Computed values

Os2NaK3O9 [P6_3/mmc] | r2SCAN meta-GGA | density of states at the Fermi level: 0.13 per eV per atom
Ga12PdY4 [Im-3m] | r2SCAN meta-GGA | bulk modulus: 86 GPa
Ni(BF4)2 [C2/c] | r²SCAN+U+rVV10 | average Bader volume of Ni: 9.3 Å3 | average Bader volume of B: 1.0 Å3 | average Bader volume of F: 14.1 Å3
Cs2CaCuCl6 [I4/mmm] | r²SCAN+rVV10 | formation energy relative to the convex hull: 37 meV/atom | E_coh per atom: 3.63 eV atom⁻¹ | D_calc: 3.55 g/cm3
Pb3K2Br8 [C2/m] | r²SCAN+rVV10 | electron effective mass along the b axis: 0.34 m0 | effective mass of electrons at an angle of 3° to the crystallographic c axis: 0.57 m0 | CB effective mass me* at 3° from the a* direction: 1.3 m0
Ni2DyB2C [I4/mmm] | r2SCAN meta-GGA | λep: 0.71 | partial λ of the lowest three phonon branches relative to λ_tot: 35 % | superconducting critical temperature Tc in the absence of 4f moments: 6.8 K | anisotropic superconducting Tc neglecting 4f magnetic moments: 12 K | McMillan Tc neglecting 4f magnetic moments: 7.8 K | critical temperature Tc from the Allen–Dynes formula with the 4f electrons treated as nonmagnetic: 8.1 K [experiment: superconducting temperature = 6.5 K (approximate)]
TaCu3Te3Se [R3m], temperature: 600, bands: hse06, carriers: electrons, doping: 19 | strained cells' levels (r²SCAN, without spin-orbit coupling) | conduction-band deformation potential: 0.7 eV
Pd6PtBi [P4/mmm] | r2SCAN meta-GGA | 11 component of the elastic stiffness tensor in Voigt notation: 250 GPa | 12 component of the elastic stiffness tensor in Voigt notation: 115 GPa | 13 component of the elastic stiffness tensor in Voigt notation: 154 GPa | 33 component of the elastic stiffness tensor in Voigt notation: 202 GPa | 44 component of the elastic stiffness tensor in Voigt notation: 53.5 GPa | 66 component of the elastic stiffness tensor in Voigt notation: 12.6 GPa
Nb4N5 [I4/m], uniaxial strain ∥ [100]: -0.75% | DFT (PBEsol) | cell volume per atom: 11 Å³ per atom [experiment: unstrained Nb4N5 (I4/m): volume = 11.28 Å³/atom (diffraction)]
PdCa6O8 [Fm-3m] | r2SCAN meta-GGA | 11 component of the elastic stiffness tensor in Voigt notation: 226 GPa | 12 component of the elastic stiffness tensor in Voigt notation: 57.3 GPa | 44 component of the elastic stiffness tensor in Voigt notation: 61.3 GPa
IrVGe [P-6m2] | r2SCAN meta-GGA | net magnetic moment μ: 0.0 μ_B/atom
ZnLi2SiO4 [Pmn2_1] | r2SCAN meta-GGA | net magnetic moment μ: 0.0 μ_B/atom